DFT results

Crystal; Space group; Functional; Result; experiment
tetragonal LiInSnTe₄ (lithium indium tin telluride); No. 82; HSE; calculated bandgap 1.06 eV; -
YBi2O4Cl; P4/mmm; GGA-PBE; mean atomic volume 17.2 Å³/atom; volume 16.46 Å³/atom (diffraction)
beta-K₂CO₃; -; r2SCAN0; total magnetic moment per atom 0.00 μB/atom; -
fluorite-type LaH2; Fm-3m; MS2; "near-Fermi-level density of states (DOS, window half-width ≈ 0.2 eV) 0.303 states/eV per atom; ⟨vF⟩ 5.331 10⁵ m/s"; -